{"compound": "LaScNi2P2", "space_group": "P-3m1", "method": "r²SCAN", "volume [Å^3/atom]": 17}
{"compound": "GeHf2C3", "space_group": "P3m1", "method": "LDA", "volume [Å^3/atom]": 14}
{"compound": "AlSiSe", "space_group": "R-3m", "method": "r2SCAN+rVV10", "volume [Å^3/atom]": 23}
{"compound": "ZnRuO4", "space_group": "P2/c", "method": "r²SCAN", "volume [Å^3/atom]": 11}
{"compound": "Tl2AmP4O12", "space_group": "I-4", "method": "r²SCAN", "volume [Å^3/atom]": 16}
{"compound": "PdTc2O8", "space_group": "P-4", "method": "vdW-DF3-opt2", "volume [Å^3/atom]": 17}
{"compound": "Nb3Ru4Al", "space_group": "I4/mmm", "method": "HSE", "volume [Å^3/atom]": 15}
{"compound": "Hf6Sn2Si", "space_group": "P-62m", "method": "r²SCAN", "volume [Å^3/atom]": 21}
{"compound": "ordered In0.25Ga0.75N", "space_group": "Amm2", "system": "ε_biax = +2% in the (001) plane", "method": "GFN1-xTB (tight binding)", "volume [Å^3/atom]": 14}
{"compound": "DyHO", "space_group": "R-3m", "method": "vdW-DF3-opt2", "volume [Å^3/atom]": 13}
{"compound": "scheelite HfGeO4", "system": "ε_biax = +2.4% in the (110) plane", "method": "r2SCAN+rVV10", "volume [Å^3/atom]": 11, "experiment": "unstrained HfGeO4 (I41/a): volume 10.34 Å³/atom (diffraction)"}
{"compound": "Nb3Si5C8", "space_group": "P3m1", "system": "pressurized to 9 GPa", "method": "optPBE-vdW", "volume [Å^3/atom]": 12}
{"compound": "La16In14HfRuO48", "space_group": "P-1", "method": "r2SCANh", "volume [Å^3/atom]": 14}
{"compound": "LaMgNi2", "space_group": "Pnma", "method": "r²SCAN", "volume [Å^3/atom]": 19}
{"compound": "K2CrOCl5", "space_group": "Cm", "method": "PET-OMat-S (machine-learned potential)", "volume [Å^3/atom]": 28}
{"compound": "double perovskite Ca2FeReO6", "method": "r²SCAN", "volume [Å^3/atom]": 11}